Simulation summary

chromic oxide (Cr2O3) in R-3c | r2SCAN+rVV10 | maximum local moment m_max 2.34 μ_B | net magnetization 0.00 T | ferromagnetic stabilization energy relative to the lowest competing magnetic order -76 meV per magnetic atom [measured: ordered moment = 2.8 μB (for Cr, 4.2 K)]
Na2MgIn4 in R-3m | DFT-r2SCAN | total magnetic moment per atom 0.0 μB per atom
wurtzite aluminum arsenide | PBE+D3(BJ) | calculated minimum direct energy gap 1.789 eV [measured: AlAs (zincblende, F-43m): smallest direct gap = 2.95 eV (300 K)]
PbLaBS4 in P2_1 | DFT-r2SCAN | formation enthalpy -1.3 eV/atom
LiI in P63mc | PBE+D3(BJ) | calculated minimum direct energy gap 4.473 eV [measured: LiI (P63mc): optical gap = 6.12 eV (film, exciton spectrum)]
Li3In2 in R-3m | DFT-r2SCAN | volume per atom 19 Å^3/atom [measured: volume = 19.18 Å³/atom (diffraction)]
ZrPSe in I4/mmm, (001) surface | r2SCAN+rVV10 | work function 4.7 eV
GaB2N2P in I-4m2, ε_biax = +2.4% in the (001) plane | DFT-PBEsol | K0 189 GPa
Sr2RhTaO6 in I4/m | DFT-r2SCAN | volume per atom 13 Å^3/atom
SrC6H in R3m | r2SCAN+rVV10 | total magnetic moment per atom 0.0 μB per atom
Fe2Ga7N9 in P31m | r2SCAN+rVV10 | volume per atom 11 Å^3/atom
CsBe4(BO3)3 in Pnma | DFT-r2SCAN | calculated density 3.17 g cm⁻³ | energy above the lowest-energy combination of other phases -5 meV atom⁻¹ | E_coh 6.31 eV/atom [measured: density = 3.176 g/cm³ (calculated from X-ray cell, X-ray diffraction)]
C15 TaV2 in Fd-3m | DFT-PBEsol | N(E) within ~0.2 eV of EF 1.292 states/eV per atom | G_Hill 40.57 GPa | VRH-averaged elastic modulus E 114.4 GPa | single-crystal elastic constant C11 278.1 GPa | single-crystal elastic constant C12 179.7 GPa | single-crystal elastic constant C44 35.65 GPa [measured: shear modulus = 47.8 GPa (10 K, resonant ultrasound spectroscopy); TaV2 (alloy, Im-3m): Young's modulus = 143.8 GPa (295 K, resonant ultrasound spectroscopy)]
half-Heusler HfRhAs in F-43m | DFT-PBE | calculated density 10.50 g cm⁻³ | energy above the lowest-energy combination of other phases 24 meV atom⁻¹ | E_coh 5.97 eV/atom
Sc2Si in P6_3/mmc, with the lattice vectors of Sc2Al | DFT-r2SCAN | lowest optical phonon frequency at Γ (imaginary shown as negative) 126.9 cm⁻¹
LiYCo4 in F-43m | DFT-r2SCAN | calculated density 6.55 g cm⁻³ | E_coh 4.11 eV/atom | N(EF) 0.622 per eV per atom
RbSrAs in P4/nmm | DFT-HSE06 | calculated Eg^dir 1.62 eV
Sr5Ga5Si3H2 in R3m | PBEsol with the coupling to phonons | electronic heat capacity coefficient γel 18.98 mJ/(mol K²)
InZrCl4F in C2/m | DFT-r2SCAN | formation enthalpy -2.1 eV/atom
Mg2ScNbO6 in R3 | DFT-PBE | calculated density 4.15 g cm⁻³ | energy above the lowest-energy combination of other phases 18 meV atom⁻¹ | E_coh 6.20 eV/atom
diiron carbide (Fe2C) in P4_2/mnm | DFT-PBE | calculated density 7.09 g cm⁻³ | energy above the lowest-energy combination of other phases 94 meV atom⁻¹ | E_coh 5.80 eV/atom | N(EF) 1.06 per eV per atom [measured: Fe2C (phase not stated): density = 7.16 g/cm³ (X-ray density)]
KSnAs in P6_3mc | PBEsol+D3(BJ) | formation enthalpy -0.4 eV/atom
Ti4NiP in P4/mcc, ε_biax = +0.75% in the (100) plane | DFT-PBEsol | length of lattice vector c 4.922 Å | calculated density 5.401 g cm⁻³ | mean nearest-neighbour (NN) spacing 2.516 Å | minimum distance from Ni to its nearest neighbors 2.461 Å | longest Ni bond length in the first coordination shell 2.560 Å
HfTaRu2O8 in C2/m | SevenNet-0 (machine-learned potential) | K0 224 GPa
LuLi in Pm-3m, with the lattice vectors of LuAu | DFT-r2SCAN (remark: doubtful) | S-wave velocity of the polycrystalline material 1.941 km/s | Debye characteristic temperature from elastic data 231.1 K
LuCu5 in F-43m | DFT-r2SCAN | calculated density 9.94 g cm⁻³ | E_coh 4.15 eV/atom | N(EF) 0.54 per eV per atom
1T-Nb2CS2 | r2SCAN+rVV10 | volume per atom 16 Å^3/atom [measured: volume = 15.82 Å³/atom (diffraction)]
MgFe(SO4)2 in C2/m | r2SCAN+U | maximum local moment m_max 3.46 μ_B | net magnetization 0.34 T | ferromagnetic stabilization energy relative to the lowest competing magnetic order 0.0 meV per magnetic atom
zinc blende ZnTe | PBEsol+D3(BJ) | volume per atom 28 Å^3/atom [measured: volume = 28.22 Å³/atom (diffraction)]
Ac2RuZn in Amm2 | DFT-r2SCAN | logarithmic average phonon frequency ω_log in r2SCAN 5.9 meV | λL (clean limit, r2SCAN) 78 nm | ξ_clean (r²SCAN) 70 nm | superconducting gap variation over the Fermi surface (r2SCAN) 21 % | twice the first moment of the Eliashberg function α²F(ω) in r2SCAN 61 meV²
Nb2Si2CN in P4mm | DFT-r2SCAN | volume per atom 12 Å^3/atom
LiF in Fm-3m | PBE0 | total magnetic moment per atom 0.0 μB per atom